First-principles data

* Cu2In2TeS3 (C2): PBEsol average linear thermal expansion coefficient at 300 K 6.860 ×10⁻⁶ K⁻¹, Grüneisen γ(300 K) 0.824, constant-pressure heat capacity (Cp) at 300 K 187.04 J/(mol K), entropy at 298.15 K 287.84 J/(mol K)
* Al2GaN6Sc3 (P-3m1, no. 164): r2SCAN average linear thermal expansion coefficient at 300 K 8.344 ×10⁻⁶ K⁻¹, Grüneisen γ(300 K) 1.936, constant-pressure heat capacity (Cp) at 300 K 222.7 J/(mol K), entropy at 298.15 K 189.2 J/(mol K)
* Ga4Ir3Ru (Im-3m, no. 229): PBEsol average linear thermal expansion coefficient at 300 K 9.449 ×10⁻⁶ K⁻¹, Grüneisen γ(300 K) 2.400, constant-pressure heat capacity (Cp) at 300 K 193.84 J/(mol K), entropy at 298.15 K 269.76 J/(mol K)
* O3Pt4S (I-42m, no. 121): PET-OMAD-S (machine-learned potential) average linear thermal expansion coefficient at 300 K 5.519 ×10⁻⁶ K⁻¹, Grüneisen γ(300 K) 1.016, constant-pressure heat capacity (Cp) at 300 K 161.76 J/(mol K), entropy at 298.15 K 196.88 J/(mol K)
* GeMg2O6Ti (R3, no. 146): PET-OMAD-S (machine-learned potential) average linear thermal expansion coefficient at 300 K 8.428 ×10⁻⁶ K⁻¹, Grüneisen γ(300 K) 1.395, constant-pressure heat capacity (Cp) at 300 K 185.9 J/(mol K), entropy at 298.15 K 151.7 J/(mol K)
* iron monosilicide (FeSi) (R-3m, no. 166): PET-OMAD-S (machine-learned potential) average linear thermal expansion coefficient at 300 K 10.02 ×10⁻⁶ K⁻¹, Grüneisen γ(300 K) 2.097, constant-pressure heat capacity (Cp) at 300 K 43.06 J/(mol K), entropy at 298.15 K 39.90 J/(mol K) [expt.: FeSi (P213): linear thermal expansion coefficient = 15.7 10⁻⁶/K (polycrystal, 273 K, dilatometry), heat capacity = 11.6 cal/(mol K) (293 K), standard entropy = 11 cal/(mol K) (298 K)]
* Ba2AlTaO6 (Fm-3m): PET-OMAD-S (machine-learned potential) average linear thermal expansion coefficient at 300 K 8.990 ×10⁻⁶ K⁻¹, Grüneisen γ(300 K) 1.722, constant-pressure heat capacity (Cp) at 300 K 202.3 J/(mol K), entropy at 298.15 K 207.8 J/(mol K)
* metallic lead (Pb) (Fm-3m, no. 225): PET-OMAD-S (machine-learned potential) average linear thermal expansion coefficient at 300 K 31.45 ×10⁻⁶ K⁻¹, Grüneisen γ(300 K) 2.675, constant-pressure heat capacity (Cp) at 300 K 26.72 J/(mol K), entropy at 298.15 K 64.95 J/(mol K) [expt.: linear thermal expansion coefficient = 28.9 10⁻⁶/K (298 K, CRC Handbook value), Grüneisen parameter = 2.7 (polycrystal, lattice part, low-temperature limit, low-temperature thermal expansion), heat capacity = 26.7 J/(mol K), standard entropy = 64.81 J/(mol K) (298.15 K)]
* rock-salt indium(III) phosphide (InP): PET-OMAD-S (machine-learned potential) average linear thermal expansion coefficient at 300 K 15.65 ×10⁻⁶ K⁻¹, Grüneisen γ(300 K) 1.939, constant-pressure heat capacity (Cp) at 300 K 48.96 J/(mol K), entropy at 298.15 K 74.62 J/(mol K) [expt.: InP (F-43m): Grüneisen parameter = 0.6 (high-temperature value, thermal expansion), standard entropy = 59.8 J/(mol K) (298.15 K, evaluated compilation); InP (cubic, F-43m): linear thermal expansion coefficient = 4.5 10⁻⁶/K, heat capacity = 45.44 J/(mol K)]
* zinc-blende GaP (F-43m): PET-OMAD-S (machine-learned potential) average linear thermal expansion coefficient at 300 K 4.801 ×10⁻⁶ K⁻¹, Grüneisen γ(300 K) 0.625, constant-pressure heat capacity (Cp) at 300 K 44.02 J/(mol K), entropy at 298.15 K 54.30 J/(mol K) [expt.: linear thermal expansion coefficient = 4.7 10⁻⁶/K (298 K), Grüneisen parameter = 0.76 (high-temperature value, thermal expansion), heat capacity = 44.4 J/(mol K) (298 K), standard entropy = 52.3 J/(mol K) (298 K)]
* chalcopyrite silver gallium ditelluride (AgGaTe2): PBEsol average linear thermal expansion coefficient at 300 K 6.622 ×10⁻⁶ K⁻¹, Grüneisen γ(300 K) 0.726, constant-pressure heat capacity (Cp) at 300 K 97.00 J/(mol K), entropy at 298.15 K 177.40 J/(mol K) [expt.: linear thermal expansion coefficient = 4.2 10⁻⁶/K, standard entropy = 186.8 J/(mol K) (298 K, EMF)]
* IrRu3 (P63/mmc): PBEsol average linear thermal expansion coefficient at 300 K 5.733 ×10⁻⁶ K⁻¹, Grüneisen γ(300 K) 2.145, constant-pressure heat capacity (Cp) at 300 K 95.68 J/(mol K), entropy at 298.15 K 115.08 J/(mol K)